Computed values

Q: What does DFT (r2SCAN) give for LiMg₂In₃ (Pmma, orthorhombic)?
A: The flat-surface solar absorptance is 19 %, the −ε_1/ε_2 at 250 nm is 2.86, the reflectance (250 nm) is 79 %, the visible light transmittance of a film 10 nm thick is 19 % and the polarised reflectance contrast ΔR at 250 nm is 5 points.

Q: What does DFT (r2SCAN) give for VMoB₂ (Amm2, orthorhombic)?
A: The cell volume per atom is 10 Å³ per atom.

Q: What does WC give for ordered Ga₀.₅Al₀.₅P (P4̄m2, tetragonal) (ε_biax = +2% in the (001) plane)?
A: The cell volume per atom is 21 Å³ per atom.

Q: What does DFT (PBEsol) give for B4 ZnO (ε_biax = -1.6% in the (0001) plane)?
A: The lowest ω_opt(Γ) (< 0 if imaginary) is 83.02 cm^-1, the κ_l,avg (300 K) is 46.15 W/m-K, the in-plane (⊥ c) lattice thermal conductivity at 300 K is 42.43 W/m-K, the κ_L along the c axis at 300 K is 53.58 W/m-K and the average lattice thermal conductivity of the isotopically pure crystal at 300 K is 51.58 W/m-K.
Experimentally, unstrained ZnO (P63mc) has a thermal conductivity of 60 W/(m K) (ceramic, 298 K, 0.5% porosity), a thermal conductivity of 42 W/(m K) (in the basal plane, 295 K, time-domain thermoreflectance) and a thermal conductivity of 54 W/(m K) (single crystal, along c, 300 K).

Task: estimate the an optimally tuned hybrid (PBE-based, with a spin-orbit correction) result for Tl₂Cr₂O₇ (C2/c, monoclinic).
Answer: theoretical lowest direct band gap minus fundamental band gap from the optimally tuned hybrid 0.02 eV

Q: What does DFT (PBE) give for monoclinic HfO₂?
A: The cell volume per atom is 12 Å³ per atom.
In experiments on HfO2 (P21/c), the volume is 11.53 Å³/atom (diffraction).

Q: What does DFT (PBEsol) give for LiZnN (F-43m) (at 10 GPa) (remark: without LO-TO splitting)?
A: The highest-frequency Γ mode without LO–TO splitting is 530 cm^-1.

Task: estimate the BEEF-vdW result for YbCd₃ (P6₃/mmc, hexagonal).
Answer: cell volume per atom 26 Å³ per atom

Task: estimate the DFT (PBE) result for Ni₂AlGe (Fm3̄m, cubic).
Answer: cell volume per atom 12 Å³ per atom

Task: estimate the r2SCAN+rVV10 result for CsKPtP₂ (Cmcm, orthorhombic).
Answer: heat of formation -0.7 eV atom⁻¹

Q: What does DFT (r2SCAN) give for Li₃InCl₆ (Fmmm, orthorhombic)?
A: The ρ_calc is 2.73 g/cc, the energy relative to the most stable decomposition products is 12 meV per atom and the cohesion energy is 3.28 eV atom⁻¹.

Q: What does DFT (r2SCAN) give for Ca₂Mg₂In (I4/mmm, tetragonal)?
A: The flat-surface solar absorptance is 26 %, the −ε_1/ε_2 at 532 nm is 1.62, the reflectance (532 nm) is 76 %, the visible light transmittance of a film 10 nm thick is 35 % and the polarised reflectance contrast ΔR at 532 nm is 2 points.

Q: What does DFT (PBE) give for SmTeI (Pmmn, orthorhombic) (remark: 4f levels left out)?
A: The theoretical E_g^dir is 1.56 eV.

Q: What does rSCAN give for InAl₂P₂Sb (I4̄m2, tetragonal)?
A: The electron band mass is 0.38 m₀.

Q: What does DFT (r2SCAN) give for Fe3CoRh2Si2 (P-4m2)?
A: The ρ_calc is 8.37 g/cc, the cohesion energy is 5.31 eV atom⁻¹ and the total density of states (TDOS) at E_F is 0.18 per eV per atom.

Q: What does r2SCAN+D3(BJ) give for a freestanding sheet of ordered Zr₀.₅Ti₀.₅Se₁.₅Te₀.₅ (Pm, monoclinic) (2 ML)?
A: The cleaving energy is 0.4 J m⁻².

Task: estimate the DFT (PBE) result for D022 TiAl3 (I4/mmm).
Answer: density of electronic states g(E) within roughly 0.2 eV on either side of the Fermi level 0.440 states/eV per atom and mean magnitude of the group velocity on the Fermi surface 4.593 10⁵ m/s

Q: What does DFT (r2SCAN) give for B₄CN₃ (P4̄3m, cubic)?
A: The ρ_calc is 3.30 g/cc, the energy relative to the most stable decomposition products is 292 meV per atom, the cohesion energy is 6.61 eV atom⁻¹ and the total density of states (TDOS) at E_F is 0.27 per eV per atom.

Task: estimate the PET-MAD-S 1.6 (machine-learned potential) result for ordered Mg₀.₅Zn₀.₅O (P4/mmm, tetragonal) (ε_biax = +2.4% in the (110) plane).
Answer: cell volume per atom 10 Å³ per atom

Task: estimate the r2SCAN+U result for NaNi₃O₆ (C2/m, monoclinic) (remark: the magnetic order is undecided).
Answer: largest site-resolved magnetic moment 0.93 μ_B, μ_0M 0.10 T and energy gain of the FM state over the most stable alternative spin configuration 0.0 meV per magnetic atom

Q: What does DFT (r2SCAN) give for BaCu₃O₄ (Cmmm, orthorhombic)?
A: The ρ_calc is 5.45 g/cc, the energy relative to the most stable decomposition products is 6 meV per atom and the cohesion energy is 4.44 eV atom⁻¹.

Task: estimate the DFT (PBEsol) result for TiAg₂In (Fm3̄m, cubic).
Answer: heat of formation -0.1 eV atom⁻¹

Q: What does RPBE give for the (100) facet of Cu₄CdIn (F4̄3m, cubic)?
A: The E_ads(H) from RPBE is -0.09 eV, the RPBE E_ad(CH₃) is 1.00 eV and the difference in adsorption energy (H minus CH₃) calculated with the RPBE functional is -1.09 eV.

Q: What does DFT (r2SCAN) give for Ti₂ZnAl₃ (Cmmm, orthorhombic)?
A: The heat of formation is -0.4 eV atom⁻¹.